Calculated properties

Task: estimate the r2SCAN result for LaGaAl2 [Amm2].
Answer: ε_2^inter(3 eV) 14 and ε_2^inter(5 eV) 9.9

Q: What does r2SCAN+U give for O4 Sc1 U1 [P2₁/c]?
A: The size of the spin moment per uranium atom with spin-orbit interaction included is 0.82 μB.

Task: estimate the r2SCAN+U result for flinkite (Mn₃(AsO₄)(OH)₄).
Answer: electric field gradient V_zz at As 0.49 ×10²¹ V/m², EFG asymmetry (As) 0.43, magnitude of the As quadrupole coupling constant 3.72 MHz and maximum arsenic nuclear quadrupole resonance (NQR) frequency 1.91 MHz

Task: estimate the r2SCAN+rVV10 result for ordered Ba₁.₅Ca₀.₅LaTe₃ [C2/m].
Answer: electric field gradient V_zz at Ca 0.11 ×10²¹ V/m², EFG asymmetry (Ca) 0.11, magnitude of the Ca quadrupole coupling constant 0.111 MHz, maximum calcium nuclear quadrupole resonance (NQR) frequency 0.024 MHz, electric field gradient V_zz at La 1.21 ×10²¹ V/m² and EFG asymmetry (La) 0.03

Task: estimate the r2SCAN result for Ca1 S8 Ti4 [R-3m].
Answer: net magnetic moment μ 0.04 μ_B/atom

Q: What does r2SCAN give for Cu2 Ni3 Se8 [C2/m]?
A: The Drude plasma frequency is 2.86 eV, the rms electron group velocity at E_F is 3.80 ×10⁵ m/s, the ρλ is 24.9 ×10⁻¹⁶ Ω m², the lowest plasma frequency ω_p is 2.29 eV, the maximum plasma frequency is 3.33 eV and the best-axis ρλ is 20.2 ×10⁻¹⁶ Ω m².

Q: What does PBEsol give for Pb2 S1 Sn1 Te2 [P3m1] (pressure: 1.5 GPa)?
A: The cell volume per atom is 29.0 Å^3/atom.

Task: estimate the r2SCAN+rVV10 result for O1 Po1 Tl4 [P2₁/m].
Answer: calculated band gap 0.00 eV

Task: estimate the r2SCAN result for Ga1 Rh3 V12 [Pmmm].
Answer: formation energy -0.34 eV/atom

Task: estimate the r2SCAN+rVV10 result for Cs2 Pd3 Se6 Sn1 [R-3m].
Answer: shear modulus 15 GPa and Young's modulus E 38 GPa

Q: What does r2SCAN give for Be1 Ca3 N2 O1 [P4/mmm]?
A: The cell volume per atom is 14.3 Å^3/atom.

Task: estimate the r2SCAN result for Be2 Ir1 V1 [Fm-3m].
Answer: net magnetic moment μ 0.00 μ_B/atom

Task: estimate the r2SCAN+rVV10 result for Ag1 Ga1 S1 Se1 [Cc].
Answer: electron density-of-states effective mass 0.14 mₑ, hole DOS mass 0.81 mₑ, closest approach in energy of the next band to the lowest conduction band in the vicinity of the CBM 1.51 eV, smallest principal value of the conduction-band effective mass tensor 0.14 mₑ, effective electron mass m_n* in the direction of largest mass 0.16 mₑ and energy separation between the CBM and the opposite-spin conduction band edge 0.00 eV

Task: estimate the PBEsol result for ordered W₀.₅Mo₀.₅O₂ [Imm2].
Answer: formation energy -1.61 eV/atom

Task: estimate the HSE06 result for PtNi2B [Cmcm].
Answer: density of states N(E) averaged over approximately E_F ± 0.4 eV 0.336 states/eV per atom

Q: What does r2SCAN+rVV10 give for EuMnBi2 [I4/mmm]?
A: The size of the spin moment per europium atom with spin-orbit interaction included is 6.87 μB and the size of the spin moment per manganese atom with spin-orbit interaction included is 4.23 μB.

Task: estimate the r2SCAN+rVV10 result for Np1 Sb1 Se4 [C2/m].
Answer: electric field gradient V_zz at Sb 3.61 ×10²¹ V/m², EFG asymmetry (Sb) 0.77, magnitude of the Sb quadrupole coupling constant 47.4 MHz and maximum antimony nuclear quadrupole resonance (NQR) frequency 13.0 MHz

Task: estimate the r2SCAN with HSE06 band edges result for interstitial V in Ta9VO25 [I-4] (in the growth that favours it most) (remark: further charges may be stable).
Answer: formation energy at the VBM for charge state +5 -9.57 eV, formation energy at the VBM for charge state +4 -8.90 eV, formation energy at the VBM for charge state +3 -6.99 eV, formation energy at the VBM for charge state +2 -3.63 eV and formation energy at the VBM for charge state +1 0.20 eV

Task: estimate the r2SCAN result for Al1 Co4 Y1 [P-6m2].
Answer: saturation magnetization 0.74 T and P(E_F) -42 %
As measured, Al1 Co4 Y1 (alloy, P6/mmm) has a saturation moment per atom of 0.7 μB (4 K, magnetisation to 9 T).

Q: What does r2SCAN give for a neutral missing Al atom in Al4 In3 Sr11 [Fm-3m] (aluminum chemical potential at its upper limit)?
A: The formation enthalpy is 1.33 eV.

Task: estimate the r2SCAN result for Cu2 Pt3 Y1 [P6/mmm].
Answer: formation energy -0.66 eV/atom

Task: estimate the r2SCAN result for In2 N4 W1 [Pmn2₁] (spin-unpolarized).
Answer: calculated band gap 2.11 eV

Q: What does r2SCAN+rVV10 give for Br2 Cl1 K3 [P-3m1]?
A: The electron density-of-states effective mass is 0.40 mₑ, the effective density of states at the conduction band edge at 300 K is 6.4e+18 cm⁻³, the energy separation between the two lowest conduction bands is 1.34 eV, the effective hole mass is 3.7 mₑ, the hole DOS mass m_dh is 5.5 mₑ and the effective density of states in the valence band at 300 K is 3.2e+20 cm⁻³.

Task: estimate the HSE06 result for Ag2Cu [I4/mcm].
Answer: frequency of the lowest Γ-point optical mode (negative values denote imaginary frequencies) 54.22 1/cm

Task: estimate the r2SCAN+rVV10 result for wurtzite aluminum antimonide [P6₃mc].
Answer: calculated min. direct gap 1.41 eV
As measured, AlSb (zincblende, F-43m) has a smallest direct gap of 2.32 eV (77 K, optical).

Task: estimate the r2SCAN+rVV10 result for As2 Ba2 Ge1 [P2₁/c].
Answer: electron density-of-states effective mass 1.7 mₑ, effective density of states at the conduction band edge at 300 K 5.8e+19 cm⁻³, energy separation between the two lowest conduction bands 0.08 eV, effective hole mass 0.91 mₑ, hole DOS mass m_dh 0.85 mₑ and effective density of states in the valence band at 300 K 2e+19 cm⁻³

Q: What does r2SCAN give for Al3 N3 Y2 Zr4 [C2/c]?
A: The PDOS(E_F) of yttrium 4d orbitals per eV per atom of Y is 0.49, the PDOS(E_F) of zirconium 4d orbitals per eV per atom of Zr is 0.58, the PDOS(E_F) of aluminum 3p orbitals per eV per atom of Al is 0.17 and the PDOS(E_F) of nitrogen 2p orbitals per eV per atom of N is 0.072.

Q: What does r2SCAN give for Al1 Ge3 Y2 [Pnma]?
A: The net magnetic moment μ is 0.00 μ_B/atom.

Q: What does WC give for La2InGa [Fm-3m] (remark: doubtful: it includes the strain energy of another functional's geometry)?
A: The formation energy is -0.51 eV/atom.

Task: estimate the r2SCAN result for Cu4 Ga1 Zn5 [C2/m].
Answer: Drude plasma frequency 6.99 eV, rms electron group velocity at E_F 10.0 ×10⁵ m/s, ρλ 10.7 ×10⁻¹⁶ Ω m², lowest plasma frequency ω_p 5.75 eV, maximum plasma frequency 7.88 eV and best-axis ρλ 8.88 ×10⁻¹⁶ Ω m²

Q: What does PBEsol give for Li1 Lu1 Te2 [R-3m]?
A: The frequency of the lowest Γ-point optical mode (negative values denote imaginary frequencies) is 94.92 1/cm.

Q: What does r2SCAN give for ordered GaP₀.₂₅Sb₀.₇₅ [Cm] (biaxially strained by -0.8% in the (001) plane)?
A: The cell volume per atom is 26.3 Å^3/atom.